Calculated properties

Cs2ZnF4 (space group I4/mmm) by DFT-r2SCAN → high-frequency relative permittivity 2.46
Fr2PdBr4 (space group Cmce) by r2SCAN+rVV10 → total magnetic moment per atom 0.00 μ_B/atom
potassium tantalum oxide (K3TaO8) (space group No. 121) by DFT-PBE (remark: doubtful: it includes the strain energy of another functional's geometry) → formation energy -1.40 eV atom⁻¹
lithium copper nitride (Li2CuN) (space group No. 12) by DFT-HSE06 → computed minimum direct band gap 1.35 eV, mass density 3.57 g cm⁻³, decomposition energy ΔE_d (compound minus competing phases) 13 meV atom⁻¹
dolomite CaMgC2O6 (space group R-3), -1% biaxial strain in the (0001) plane by DFT-PBE (remark: doubtful) → CBM effective mass 1.87 mₑ
scheelite-type SrWO4 by DFT-HSE06 → formation energy -2.69 eV atom⁻¹; vs experiment: formation enthalpy -1639.7 kJ/mol, or -2.8324 eV/atom (tetragonal, 298 K)
CdAl4Sb4S (space group No. 160) by r2SCAN+rVV10 → average volume per atom 28.4 Å³/atom
Ag-In-Ga compound Ag2InGa (space group No. 123) by SevenNet-0 (machine-learned potential) (remark: doubtful: it relaxed to a cell whose proportions differ from the given one's by over 8%) → lowest Γ-point phonon frequency excluding acoustic modes (imaginary reported as negative) 32.65 cm^-1
Li-Ag compound LiAg7 (space group No. 225) by DFT-PBEsol → mass density 9.646 g cm⁻³, mean NN distance 2.852 Å, lattice parameter along the a axis 8.066 Å, average of the 12 shortest interatomic distances from the Ag site 2.852 Å
L12 AuCu3 (space group Pm-3m) by DFT-PBE → average volume per atom 13.5 Å³/atom; vs experiment: volume 13.08 Å³/atom (diffraction)
Ba6N3ClF2 (space group No. 164) by r2SCAN+rVV10 → formation energy -1.90 eV atom⁻¹
yttrium nickel silicide (YNiSi) (space group No. 109) by DFT-PBEsol → computed bandgap energy 0.00 eV